Calculated properties

With r²SCAN, we obtain for NaCu4As2 (R-3m) a bulk modulus B_0 of 62 GPa.
With PET-OMAD-S (machine-learned potential), we obtain for stishovite (silicon(IV) oxide) (P4_2/mnm) (at a pressure of 16 GPa) a bulk modulus B_0 of 358 GPa. When SiO2 (stishovite, P42/mnm) at ambient pressure is measured, the bulk modulus is 306 GPa (isothermal).
With PET-MAD-S 1.6 (machine-learned potential), we obtain for AlCu (P6_3/mmc) a bulk modulus B_0 of 107 GPa.
With r²SCAN, we obtain for Ca2Pt2Si (C2/c) a bulk modulus B_0 of 88 GPa.
Calculations on rock salt silver monochloride (Fm-3m) with PBEsol yield a bulk modulus B_0 of 57 GPa. In experiments on it, the bulk modulus is 44 GPa.
With PBEsol, we obtain for niobium monoarsenide (P6_3/mmc) a bulk modulus B_0 of 163 GPa. In experiments on NbAs (tetragonal, I41md), the bulk modulus is 180 GPa (high-pressure XRD).
With PET-OMAD-S (machine-learned potential), we obtain for L12 scandium trialuminide (at a pressure of 15 GPa) a bulk modulus B_0 of 143 GPa. In the lab, ScAl3 (L1_2, Pm-3m) at ambient pressure shows a bulk modulus of 99 GPa (298 K).
Calculations on LiNbO3-type magnesium metastannate with r²SCAN yield a bulk modulus B_0 of 175 GPa.
With LDA, we obtain for tellurium (Pm-3m) a bulk modulus B_0 of 59 GPa. Experimentally, Te (P3121) has a bulk modulus of 23 GPa (298 K).
With PBEsol, we obtain for zinc blende indium monophosphide (F-43m) (at a pressure of 2 GPa) a bulk modulus B_0 of 76 GPa. Experiment gives InP (cubic, F-43m) at ambient pressure a bulk modulus of 71 GPa.
Calculations on antifluorite dilithium selenide with PBE yield a bulk modulus B_0 of 34 GPa.
Calculations on InAlN2 (R-3m) (at the lattice parameters of ScAlN2) with PBEsol yield a bulk modulus B_0 of 284 GPa.
Calculations on ScInN2 (R-3m) (+2.4% biaxial strain in the (10-10) plane) with PBEsol yield a bulk modulus B_0 of 166 GPa.
With PET-OMAD-S (machine-learned potential), we obtain for Al7As6Sb (I-4m2) a bulk modulus B_0 of 64 GPa.
Calculations on LuBi2O4Br (P4/mmm) with PET-OMAD-S (machine-learned potential) yield a bulk modulus B_0 of 80 GPa.
With r²SCAN+rVV10, we obtain for cadmium(II) telluride (P6_422) a bulk modulus B_0 of 48 GPa. Experimentally, CdTe (phase not stated) has a bulk modulus of 42.4 GPa (298 K, adiabatic, from measured elastic constants).
With MACE-MPA-0 (machine-learned potential), we obtain for TiTaGe2 (P4/mmm) a bulk modulus B_0 of 152 GPa.
Calculations on lithium niobite (LiNbO2) with PET-OMAD-S (machine-learned potential) yield a bulk modulus B_0 of 154 GPa.
Calculations on wurtzite zinc monosulfide (at a pressure of 5 GPa) with PBEsol yield a bulk modulus B_0 of 100 GPa. In the lab, ZnS (P63mc) at ambient pressure shows a bulk modulus of 76 GPa (single crystal).
With PBE, we obtain for BaPd2PAs (P4mm) a bulk modulus B_0 of 58 GPa.
With r²SCAN, we obtain for LiScBe2Si2 (P-3m1) a bulk modulus B_0 of 87 GPa.
Calculations on PtAg3 (Pmmm) with PET-MAD-S 1.6 (machine-learned potential) yield a bulk modulus B_0 of 110 GPa.
Calculations on LaAlF6 (R-3m) with r²SCAN yield a bulk modulus B_0 of 122 GPa.
With PET-OMAD-S (machine-learned potential), we obtain for NbP (I41md) a bulk modulus B_0 of 177 GPa. Measurements on it find a bulk modulus of 207 GPa (synchrotron XRD in a diamond anvil cell).